[HSE06+BSE] BiCdF6Li in P3, no. 143: binding energy of the lowest direct exciton = 0.978 eV, energy of the lowest bright exciton = 5.524 eV, refractive index at 589 nm with excitons = 1.853
[HSE06+BSE] CaLa2O4 in Fd-3m, no. 227, at the lattice parameters of CaY2O4 (remark: doubtful): binding energy of the lowest direct exciton = 0.593 eV, refractive index at 589 nm with excitons = 2.053
[HSE06+BSE] O6SrTa2 in P4/mmm, no. 123: binding energy of the lowest direct exciton = 0.434 eV, energy of the lowest bright exciton = 3.740 eV, refractive index at 589 nm with excitons = 2.284
[HSE06+BSE] cadmium dolomite (C2CdMgO6): binding energy of the lowest direct exciton = 2.296 eV, energy of the lowest bright exciton = 5.444 eV, refractive index at 589 nm with excitons = 1.776
[HSE06+BSE] BeO in P42/mnm, +1% biaxial strain in the (100) plane: binding energy of the lowest direct exciton = 0.719 eV, energy of the lowest bright exciton = 8.394 eV, onset of strong absorption (10 per μm) = 8.220 eV, reflectance at 589 nm = 7.510 %, refractive index at 589 nm = 1.755, refractive index at 193 nm = 1.959; vs experiment: unstrained BeO (P63mc): refractive index = 1.679 (extrapolated to infinite wavelength); unstrained BeO (wurtzite, P63mc): exciton binding energy = 0.175 eV
[HSE06+BSE] K2Se4TaTl in I-42m, no. 121, biaxially strained by -1.2% in the (001) plane: binding energy of the lowest direct exciton = 0.478 eV, energy of the lowest bright exciton = 2.502 eV
[HSE06+BSE] AlF5KRb in Pmmm, no. 47: binding energy of the lowest direct exciton = 1.815 eV, refractive index at 589 nm with excitons = 1.436
[HSE06+BSE] Li2O in Pnma, no. 62: binding energy of the lowest direct exciton = 0.950 eV, energy of the lowest bright exciton = 6.572 eV, refractive index at 589 nm with excitons = 1.808; vs experiment: Li2O (Fm-3m): refractive index = 1.644 (at 589 nm, handbook value)